First-principles data

Q: What does GGA-PBEsol give for C5Nb2Si3 in I-4m2 (biaxially strained by -3.6% in the (001) plane)?
A: The density of states within about 0.2 eV of the Fermi level is 0.285 states/eV per atom, the energy relative to the unstrained cell is 33.81 meV/atom and the mean in-plane stress, positive in tension is -13.27 GPa.

Q: What does GGA-PBEsol give for fct CoPt (+1% [001] uniaxial strain)?
A: The density of states within about 0.2 eV of the Fermi level is 1.069 states/eV per atom, the mean Fermi velocity is 3.894 10⁵ m/s, the spin polarisation near the Fermi level is -62.09 %, the largest spin moment on one atom is 1.842 μB, the energy relative to the unstrained cell is 0.793 meV/atom and the uniaxial stress, positive in tension is 2.423 GPa.
Measurements on CoPt (P4/mmm) find an ordered moment of 1.7 μB (for Co, on a powder).